First-principles data

When Sr2MnReO6 double perovskite is calculated with DFT-r2SCAN, the ρ is 6.73 g/cc, the E_hull (compound itself excluded from the hull) is 1 meV per atom, the cohesive energy is 5.64 eV/atom and the D(EF) is 0.30 per eV per atom. We ran DFT-PBE on Ba2YCu3O7 (Pmmm) and found that its magnetic moment is 0.00 Bohr magnetons per atom. When Sc3AlN4 (Pm) (-2% biaxial strain in the (010) plane) is calculated with DFT-PBE, the atomic volume is 12.6 A^3/atom. We ran DFT-PBEsol on trigonal calcium magnesium arsenide CaMg2As2 (P-3m1) ((0001) biaxial strain, ε = +1.5%) and found that its E_strained − E_unstrained is 3.848 meV per atom and its average of the two in-plane principal stresses (tension taken as positive) is 1.778 GPa. We ran DFT-r2SCAN on cubic Pb2ZnTeO6 (Fm-3m) and found that its E_form is -1.29 eV/atom. When monoclinic NaH2S(SeH) (P2_1) is calculated with DD-RSH-CAM with spin-orbit coupling, the theoretical band gap is 4.95 eV. We ran rSCAN on the (111) surface of Au (Fm-3m) (7.0 Å film) (remark: doubtful) and found that its density of electronic states g(E) within roughly 0.2 eV on either side of the Fermi level is 0.279 states/eV per atom. When tetragonal Na3Hg2 intermetallic (P4_2/mnm) is calculated with DFT-r2SCAN, the atomic volume is 27.5 A^3/atom. As measured, it has a volume of 28.31 Å³/atom (diffraction).